Compound; Symmetry; Theory; Result; lab value
Ca6CuZn2; Immm; DFT-r2SCAN; "distance to the convex hull 74 meV/atom; cohesive energy Ec 2.22 eV/atom; total DOS at the Fermi energy 0.76 per eV per atom; unrenormalized Sommerfeld coefficient γ0 16.11 mJ/(mol K²); calculated density 2.63 g cm⁻³"; -
tetragonal Rh5La2Sb2; P4/mmm, no. 123; DFT-r2SCAN; "distance to the convex hull 148 meV/atom; cohesive energy Ec 5.11 eV/atom; total DOS at the Fermi energy 0.43 per eV per atom; unrenormalized Sommerfeld coefficient γ0 9.09 mJ/(mol K²); calculated density 9.41 g cm⁻³; formation energy E_f calculated with spin–orbit coupling (SOC) -0.641 eV/atom"; -
orthorhombic SnZrGe; Cmcm, no. 63; DFT-r2SCAN; "distance to the convex hull 99 meV/atom; cohesive energy Ec 4.76 eV/atom; total DOS at the Fermi energy 0.25 per eV per atom; unrenormalized Sommerfeld coefficient γ0 1.80 mJ/(mol K²); calculated density 7.59 g cm⁻³; formation energy E_f calculated with spin–orbit coupling (SOC) -0.486 eV/atom"; -
rhombohedral Cu5Rh3; R-3m, no. 166; DFT-r2SCAN; "distance to the convex hull 51 meV/atom; cohesive energy Ec 4.42 eV/atom; total DOS at the Fermi energy 0.84 per eV per atom; unrenormalized Sommerfeld coefficient γ0 15.84 mJ/(mol K²); calculated density 10.37 g cm⁻³"; -
W2Mn2Fe2GaAl; P-4m2; DFT-r2SCAN; "distance to the convex hull 129 meV/atom; cohesive energy Ec 4.80 eV/atom; total DOS at the Fermi energy 0.29 per eV per atom; unrenormalized Sommerfeld coefficient γ0 5.44 mJ/(mol K²); calculated density 10.76 g cm⁻³; formation energy E_f calculated with spin–orbit coupling (SOC) -0.019 eV/atom"; -
V4MnSi3; I4/mcm; DFT-r2SCAN; "distance to the convex hull 6 meV/atom; cohesive energy Ec 5.06 eV/atom; total DOS at the Fermi energy 0.56 per eV per atom; unrenormalized Sommerfeld coefficient γ0 10.56 mJ/(mol K²); calculated density 5.62 g cm⁻³"; -
tetragonal Pd9Fe2Sc; P4/mmm, no. 123; DFT-r2SCAN; "distance to the convex hull 11 meV/atom; cohesive energy Ec 4.57 eV/atom; total DOS at the Fermi energy 0.51 per eV per atom; unrenormalized Sommerfeld coefficient γ0 14.4 mJ/(mol K²); calculated density 10.4 g cm⁻³"; -
La2RhAl3; P63/mmc; DFT-r2SCAN; "distance to the convex hull 28 meV/atom; cohesive energy Ec 4.70 eV/atom; total DOS at the Fermi energy 0.68 per eV per atom; unrenormalized Sommerfeld coefficient γ0 9.60 mJ/(mol K²); calculated density 6.02 g cm⁻³"; -
Sc2Rh5B2As; P4/mbm; DFT-r2SCAN; "distance to the convex hull 0.0 meV/atom; cohesive energy Ec 5.93 eV/atom; total DOS at the Fermi energy 0.24 per eV per atom; unrenormalized Sommerfeld coefficient γ0 5.8 mJ/(mol K²); calculated density 8.78 g cm⁻³"; -
trigonal Th2CF2; P-3m1, no. 164; DFT-r2SCAN; "distance to the convex hull 0.0 meV/atom; cohesive energy Ec 6.70 eV/atom; total DOS at the Fermi energy 0.28 per eV per atom; unrenormalized Sommerfeld coefficient γ0 3.30 mJ/(mol K²); calculated density 9.97 g cm⁻³; formation energy E_f calculated with spin–orbit coupling (SOC) -2.435 eV/atom"; -
tetragonal Fe4NbHf3; P4/mmm, no. 123; DFT-r2SCAN; "distance to the convex hull 107 meV/atom; cohesive energy Ec 5.61 eV/atom; total DOS at the Fermi energy 0.49 per eV per atom; unrenormalized Sommerfeld coefficient γ0 9.28 mJ/(mol K²); calculated density 11.61 g cm⁻³; formation energy E_f calculated with spin–orbit coupling (SOC) -0.095 eV/atom"; -
monoclinic WTiC; P2_1/c, no. 14; DFT-r2SCAN; "distance to the convex hull 140 meV/atom; cohesive energy Ec 7.27 eV/atom; total DOS at the Fermi energy 0.25 per eV per atom; unrenormalized Sommerfeld coefficient γ0 1.80 mJ/(mol K²); calculated density 10.79 g cm⁻³; formation energy E_f calculated with spin–orbit coupling (SOC) -0.505 eV/atom"; -
Ba2Pt4In3Sb; P-4m2; DFT-r2SCAN; "distance to the convex hull 23 meV/atom; cohesive energy Ec 4.48 eV/atom; total DOS at the Fermi energy 0.37 per eV per atom; unrenormalized Sommerfeld coefficient γ0 8.6 mJ/(mol K²); calculated density 10.33 g cm⁻³; formation energy E_f calculated with spin–orbit coupling (SOC) -0.792 eV/atom"; -
ThB6; Pm-3m; DFT-r2SCAN; "distance to the convex hull 0.0 meV/atom; cohesive energy Ec 6.68 eV/atom; total DOS at the Fermi energy 0.20 per eV per atom; unrenormalized Sommerfeld coefficient γ0 3.29 mJ/(mol K²); calculated density 7.11 g cm⁻³; formation energy E_f calculated with spin–orbit coupling (SOC) -0.519 eV/atom"; cohesive energy 6.26 eV per atom (cubic, atomization energy from thermochemical data at 298 K), Sommerfeld coefficient 4.802 mJ/(mol K²), density 7.1 g/cm³ (given as specific gravity), formation enthalpy -66 kcal/mol (cubic, D2_1 type, 298 K)
orthorhombic Al6Ag2Cu; Immm, no. 71; DFT-r2SCAN; "distance to the convex hull 18 meV/atom; cohesive energy Ec 3.54 eV/atom; total DOS at the Fermi energy 0.28 per eV per atom; unrenormalized Sommerfeld coefficient γ0 5.85 mJ/(mol K²); calculated density 4.65 g cm⁻³"; -
Pt2Al; Pmma; DFT-r2SCAN; "distance to the convex hull 0.0 meV/atom; cohesive energy Ec 5.89 eV/atom; total DOS at the Fermi energy 0.17 per eV per atom; unrenormalized Sommerfeld coefficient γ0 1.20 mJ/(mol K²); calculated density 15.8 g cm⁻³; formation energy E_f calculated with spin–orbit coupling (SOC) -0.872 eV/atom"; formation enthalpy -264 kJ/mol (quoted from the de Boer 1988 and Pretorius 1991 compilations)